Computed values

Formula & Symmetry & System & Method & Result & lab value \\
\hline
ordered Hg0.5Cd0.5Se & Pmc21, no. 26 & - & DFT-PBEsol & softest optical mode frequency at q = 0 (negative if unstable) 20.92 cm⁻¹ & - \\
RbHgBiBr3Cl3 & P1, no. 1 & - & DFT-PBEsol & softest optical mode frequency at q = 0 (negative if unstable) 21.86 cm⁻¹; average high-frequency dielectric constant 3.548; directionally averaged long-wavelength refractive index 1.884 & - \\
CuInSiTe4 & I-4, no. 82 & - & DFT (r2SCAN) & softest optical mode frequency at q = 0 (negative if unstable) 53.37 cm⁻¹ & - \\
SnPt2S4Se2 & P3m1, no. 156 & uniaxial strain ε = +3% along [1-100] & rVV10 & softest optical mode frequency at q = 0 (negative if unstable) 26.59 cm⁻¹ & - \\
Zn5NiO6 & C2/m, no. 12 & - & DFT (r2SCAN) & softest optical mode frequency at q = 0 (negative if unstable) 138.7 cm⁻¹ & - \\
wurtzite InAs & P63mc & -1.5% biaxial strain in the (0001) plane & DFT-PBEsol & softest optical mode frequency at q = 0 (negative if unstable) 38.01 cm⁻¹; κ_l,avg (300 K) 19.96 W/mK; lattice contribution to the thermal conductivity normal to the c axis at 300 K 18.83 W/mK; c-axis lattice thermal conductivity at 300 K 22.22 W/mK; Tr(κ_L)/3 at 300 K with zero isotopic mass variance 19.99 W/mK & InAs (P63mc): thermal conductivity = 14 W/(m K) (nanostructure, 70 nm, along c, 295 K, 3-omega on suspended single nanowires) \\
GaAlB2N4 & Amm2, no. 38 & ε_biax = -2.25% in the (001) plane, all other strains zero & DFT (r2SCAN) & softest optical mode frequency at q = 0 (negative if unstable) 204.6 cm⁻¹ & - \\
Cu2HgSiS4 & I-42m, no. 121 & - & PET-MAD-S 1.6 (machine-learned potential) & softest optical mode frequency at q = 0 (negative if unstable) 44.18 cm⁻¹; κ_l,avg (300 K) 1.243 W/mK; lattice contribution to the thermal conductivity normal to the c axis at 300 K 1.399 W/mK; c-axis lattice thermal conductivity at 300 K 0.931 W/mK; Tr(κ_L)/3 at 300 K with zero isotopic mass variance 1.248 W/mK & - \\